Simulation summary

DFT-r2SCAN predicts that MnSbS2Br (C2/m) (-3% (001) biaxial strain, out-of-plane dimension fixed) has a largest local magnetic moment (spin contribution) of 4.455 μ_B, an E_strain of 15.51 meV per atom and an avg. in-plane stress (+ = tension) of -3.759 GPa.

HSEsol gives CaCr2O5 (P21/m) (in the SrCr2O5 lattice) a largest local magnetic moment (spin contribution) of 1.681 μ_B.

DFT-r2SCAN gives SmFe2C2 (I4/mmm) (remark: doubtful) a largest local magnetic moment (spin contribution) of 5.318 μ_B.

mBEEF predicts that FeBr3 (R-3) (under an applied pressure of 1 GPa) has a largest local magnetic moment (spin contribution) of 3.896 μ_B. In the lab, FeBr3 (R-3) at ambient pressure shows an ordered moment of 4.9 μB (single crystal, for Fe, 4.8 K, single-crystal neutron diffraction).

DFT-PBEsol predicts that Gd2Mo3O12 (P-421m) has a largest local magnetic moment (spin contribution) of 6.859 μ_B.

r²SCAN+rVV10 gives FrOsF6 (R-3m) a largest local magnetic moment (spin contribution) of 1.671 μ_B.

HISS predicts that Li4FeN2 (Immm) (remark: doubtful: this method may have relaxed the cell to another structure than the given one) has a largest local magnetic moment (spin contribution) of 2.326 μ_B.

DFT-HSE06 predicts that the (100) FeCo5Ni2 surface (I4/mmm) (d_slab = 3.5 Å) has a largest local magnetic moment (spin contribution) of 3.462 μ_B.

r²SCAN0 gives RbMnBiCl6 (P312) (in the CsMnBiCl6 lattice) a largest local magnetic moment (spin contribution) of 4.601 μ_B.

rSCAN predicts that K2NiF4-type K2MnF4 has a largest local magnetic moment (spin contribution) of 4.606 μ_B. Experimentally, it has an ordered moment of 4.54 μB (K2NiF4 type, single crystal, for Mn, 4.2 K, neutron scattering).

rVV10 predicts that a sheet of CrSCl (Pmmn) (1 layer) has a largest local magnetic moment (spin contribution) of 2.812 μ_B.

DFT-r2SCAN predicts that ilmenite NiTiO3 (R-3) has a largest local magnetic moment (spin contribution) of 1.625 μ_B. Measurements on it find an ordered moment of 2.2 μB (trigonal, for Ni, 4.2 K).

DFT-r2SCAN predicts that La3FeAl2O9 (Cmmm) has a largest local magnetic moment (spin contribution) of 4.125 μ_B.

DFT-r2SCAN predicts that the (11-20) CrAlF6 surface (R-3) (d_slab = 12.4 Å) has a largest local magnetic moment (spin contribution) of 2.549 μ_B.

PBEsol+U predicts that ZrCrSb (Pnma) (uniaxial strain ε = +1.6% along [010]) has a largest local magnetic moment (spin contribution) of 3.852 μ_B.

WC predicts that a two-dimensional structure of VSe2 has a largest local magnetic moment (spin contribution) of 0.924 μ_B.

SCAN gives CrVO4-type PVO4 (Cmcm) (spins up-up-down-down) a largest local magnetic moment (spin contribution) of 1.846 μ_B and an energy relative to the ferromagnetically initialized solution of -13.64 meV per V atom. Measurements on PVO4 (Cmcm) find an ordered moment of 0.8 μB (for V, 2 K, neutron powder diffraction).

r²SCAN+rVV10 predicts that TlMnAlF6 (P312) has a largest local magnetic moment (spin contribution) of 4.426 μ_B.

r²SCAN+SOC gives CoPdCu2N (P4/mmm) (-3% biaxial strain parallel to (001)) a largest local magnetic moment (spin contribution) of 1.679 μ_B and a largest orbital moment magnitude on any atom of 0.110 μ_B.

DFT-HSE06 predicts that Sr2La2NiW2O12 (R-3m) (at 20 GPa) has a largest local magnetic moment (spin contribution) of 1.667 μ_B. In experiments on Sr2La2NiW2O12 (R-3) at ambient pressure, the ordered moment is 1.84 μB (for Ni, 1.7 K, neutron powder diffraction).

DFT-r2SCAN gives NiSnF6 (R-3) (uniaxial strain ε = -2% along [0001]) a largest local magnetic moment (spin contribution) of 1.772 μ_B, an E_strain of 0.991 meV per atom and a uniaxial tensile stress (negative in compression) of -1.197 GPa.

DFT-PBEsol predicts that HfCrRuAl (F-43m) (parallel spins) has a largest local magnetic moment (spin contribution) of 2.671 μ_B.

MS-B86bl predicts that UNI (P4/nmm) has a largest local magnetic moment (spin contribution) of 1.961 μ_B.